Calculations on fluorite-type cobalt disilicide with the RPA on the bulk modulus (on r2SCAN's orbitals) yield a bulk modulus K calculated within the RPA of 184 GPa. In experiments on CoSi2 (Fm-3m), the bulk modulus is 158 GPa (298 K, 660 Å film on Si(100), from fitted C11 and C12, Brillouin scattering).
With the RPA on the bulk modulus (on r2SCAN's orbitals), we obtain for Cs6Te2S (I4/mmm) a bulk modulus K calculated within the RPA of 14 GPa.
With the RPA on the bulk modulus (on r2SCAN's orbitals), we obtain for epsilon-tantalum mononitride (P6̄2m, hexagonal) a bulk modulus K calculated within the RPA of 328 GPa. Measurements on it find a bulk modulus of 288 GPa (powder, synchrotron X-ray diffraction in a diamond anvil cell).